Simulation summary

When Fe2UP2 (I4/mmm, No. 139) is calculated with r2SCAN, the K_0 is 138 GPa.
When InEu (Pm-3m, No. 221) is calculated with r2SCAN, the K_0 is 37 GPa.
We ran PBEsol on CuZnY2 (Fm-3m, No. 225) and found that its K_0 is 72 GPa.
We ran r2SCAN on BeMgSi (P63/mmc, No. 194) and found that its K_0 is 74 GPa.
We ran PBEsol on CoVSi (F-43m, No. 216) and found that its K_0 is 209 GPa.
We ran r²SCAN+rVV10 on LaCsS2 (R-3m, No. 166) and found that its K_0 is 42 GPa.
When MgEuLa (Fmmm, No. 69) is calculated with PBE, the K_0 is 24 GPa.
We ran PBEsol on Sc2SeN (P4/mmm, No. 123) and found that its K_0 is 128 GPa.
We ran PET-OMat-S (machine-learned potential) on Cs4RhCuC4 (P-3m1) and found that its K_0 is 30 GPa.
We ran r²SCAN+rVV10 on AuAg2LiTe2 (I4122, No. 98) and found that its K_0 is 42 GPa.
We ran PET-OMAD-S (machine-learned potential) on FeSi-type RuSi (P213) and found that its K_0 is 203 GPa.
We ran PET-OMAD-S (machine-learned potential) on face-centered cubic palladium and found that its K_0 is 206 GPa. As measured, it has a bulk modulus of 184 GPa (fcc).
We ran r2SCAN on RhSb (Pnma) (no spin) and found that its K_0 is 147 GPa.
When TaTiGe2 (P4/mmm, No. 123) is calculated with r2SCAN, the K_0 is 141 GPa.
When LiNa5Sb2 (P4/nmm, No. 129) is calculated with r²SCAN+rVV10, the K_0 is 26 GPa.
When rock-salt sodium bromide (Fm-3m, No. 225) (under 4 GPa) is calculated with PET-OMAD-S (machine-learned potential), the K_0 is 38 GPa. In experiments on NaBr (rocksalt, Fm-3m) at ambient pressure, the bulk modulus is 19.9 GPa (293 K).
When AlHfB4 (Pmmm, No. 47) is calculated with PET-OMAD-S (machine-learned potential), the K_0 is 217 GPa.
We ran PET-OMAD-S (machine-learned potential) on LiNaSe (F-43m, No. 216) and found that its K_0 is 30 GPa.
We ran r2SCAN on Ta2BaCs2O7 (I4/mmm, No. 139) and found that its K_0 is 69 GPa.
When Al8PAs7 (Cm, No. 8) is calculated with MACE-MPA-0 (machine-learned potential), the K_0 is 86 GPa.
When CdHgTe2 (P212121, No. 19) is calculated with r²SCAN+rVV10, the K_0 is 22 GPa.
When In3AgSb2Te2 (Cm, No. 8) is calculated with r²SCAN+rVV10, the K_0 is 43 GPa.
When Mg3Bi2 (magnesium bismuthide) (C2/m, No. 12) is calculated with PBEsol, the K_0 is 40 GPa. Experiment gives Mg3Bi2 (P-3m1) a bulk modulus of 38.4 GPa (resonant ultrasound spectroscopy).
We ran PBEsol on WHfN2 (P-6m2, No. 187) and found that its K_0 is 320 GPa.